{"compound": "orthorhombic S1 Se3 Sn2", "space_group": "Pmn21, #31", "method": "HSE06+D3", "unit cell dimension a [Å]": 3.773, "unit cell dimension b [Å]": 6.527, "c [Å]": 12.67, "theoretical density [g/cm3]": 5.389, "⟨dNN⟩ [Å]": 2.636, "average interlayer spacing [Å]": 6.336}
{"compound": "Cs2ZnGe3Te8", "space_group": "P212121", "lab value": "a = 8.134, b = 13.114, c = 18.826 Å (293 K, diffraction, on the paper's own axes)", "method": "HSE06+D3", "unit cell dimension a [Å]": 8.050, "unit cell dimension b [Å]": 12.743, "c [Å]": 18.517}